Computed values

We ran SevenNet-l3i5 (machine-learned potential) on Li$_{6}$OTe$_{2}$ in Fm$\bar{3}$m, #225 and found that its E$_{f}$ is -1.22 eV per atom.

We ran PBE0 on CsPbLaF$_{6}$ (cesium lead lanthanum fluoride) in P3, #143 and found that its E$_{f}$ is -3.35 eV per atom.

When AgBiVO5 in P-1 is calculated with DFT (r2SCAN), the E$_{f}$ is -1.57 eV per atom.

We ran r2SCAN+D4 on As2Se3 in C2/m and found that its E$_{f}$ is -0.10 eV per atom. Measurements on As2Se3 (P21/c) find a formation enthalpy of -85.9 kJ/mol (at 298 K, by fluorine combustion calorimetry).

We ran OFR2 on the Hf-Rh-Zn-Ga compound Hf$_{3}$Rh$_{6}$Zn$_{2}$Ga in Immm, #71 (remark: doubtful: it includes the strain energy of another functional's geometry) and found that its E$_{f}$ is -0.86 eV per atom.

We ran DFT-PBEsol on MnRuP (manganese ruthenium phosphide) in P$\bar{6}$2m, #189 (remark: not the ground state) and found that its E$_{f}$ is -0.49 eV per atom.

We ran r2SCAN+rVV10 on rocksalt lead telluride and found that its E$_{f}$ is -0.49 eV per atom. Experimentally, it has a formation enthalpy of -16.4 kcal/mol, or -0.356 eV/atom (298 K).

When As$_{2}$P$_{3}$SSc$_{6}$ in C2/m, #12 is calculated with DFT (r2SCAN), the E$_{f}$ is -1.76 eV per atom.

We ran r2SCAN+rVV10 on C$_{2}$H$_{8}$Cl$_{5}$Hg$_{2}$N in P2$_{1}$/c, #14 and found that its E$_{f}$ is -0.55 eV per atom.

We ran DFT (r2SCAN) on Ba2Rh2Zn in Immm and found that its E$_{f}$ is -0.32 eV per atom.

We ran DFT (r2SCAN) on ZrMoSb4 in Cm and found that its E$_{f}$ is -0.30 eV per atom.

We ran PBEsol+D3(BJ) on MgCd4Se4S in P1 (remark: doubtful: it includes the strain energy of another functional's geometry) and found that its E$_{f}$ is -0.65 eV per atom.

We ran MACE-MPA-0 (machine-learned potential) on Mo5Ni in C2/m and found that its E$_{f}$ is 0.23 eV per atom.

When Y$_{2}$MnAgC (yttrium manganese silver carbide) in P4/mmm, #123 is calculated with DFT (r2SCAN), the E$_{f}$ is -0.38 eV per atom.

We ran DFT (r2SCAN) on the La-Mg-Cu compound LaMg$_{3}$Cu$_{8}$ in R3m, #160 and found that its E$_{f}$ is -0.12 eV per atom.

We ran DFT (r2SCAN) on Ba$_{2}$Mg$_{3}$O$_{5}$ (barium magnesium oxide) in P4/nmm, #129 and found that its E$_{f}$ is -2.83 eV per atom.

When As$_{4}$La$_{8}$PS$_{3}$ in R$\bar{3}$m, #166 is calculated with r2SCAN+rVV10, the E$_{f}$ is -2.10 eV per atom.

We ran r2SCAN+D3(BJ)-ATM on RbSc$_{2}$F$_{7}$ (rubidium scandium fluoride) in Cmmm, #65 and found that its E$_{f}$ is -4.09 eV per atom.

When UHBr6 in P-1, No. 2 is calculated with r2SCAN+rVV10, the E$_{f}$ is -1.11 eV per atom.

When chalcopyrite copper indium sulfide is calculated with r2SCAN-L, the E$_{f}$ is -0.62 eV per atom. Experiment gives it a formation enthalpy of -221.7 kJ/mol.

We ran r2SCAN+U on LiMn$_{2}$O$_{6}$Sb in R3, #146 and found that its E$_{f}$ is -1.94 eV per atom.

We ran rev-vdW-DF2 on Sc3GaSe4Te2 in C2 and found that its E$_{f}$ is -1.23 eV per atom.

We ran DFT (r2SCAN) on the Pt-Cu-Zn compound PtCuZn$_{2}$ in P4/mmm, #123 and found that its E$_{f}$ is -0.39 eV per atom.

When TiRhAg2Al8 in P422 is calculated with optB88-vdW, the E$_{f}$ is -0.19 eV per atom.

When F$_{4}$ORbV in P2$_{1}$/c, #14 is calculated with DFT (r2SCAN), the E$_{f}$ is -3.07 eV per atom.

When Cs2Ag2ZrSe4 in C222 is calculated with GAM, the E$_{f}$ is -0.82 eV per atom.

When SrC2-II in C2/c is calculated with r2SCANh, the E$_{f}$ is -0.14 eV per atom. Experimentally, SrC2 (tetragonal, I4/mmm) has a formation enthalpy of -84.5 kJ/mol (298 K).

We ran AM05 on the Ba-Au-Tl-Pb compound Ba$_{2}$Au$_{6}$Tl$_{5}$Pb in Pm, #6 (remark: doubtful: it includes the strain energy of another functional's geometry) and found that its E$_{f}$ is -0.27 eV per atom.

We ran r2SCAN+D3(BJ) on double perovskite GeLa$_{2}$MgO$_{6}$ and found that its E$_{f}$ is -3.18 eV per atom.

We ran PET-MAD-S 1.6 (machine-learned potential) on Mg2Sc2Ag3 in R-3m and found that its E$_{f}$ is -0.16 eV per atom.

When AlB3PAs3 in Pm is calculated with DFT (r2SCAN), the E$_{f}$ is -0.06 eV per atom.

When GaBiTe2 in R-3m is calculated with DFT (r2SCAN), the E$_{f}$ is -0.21 eV per atom.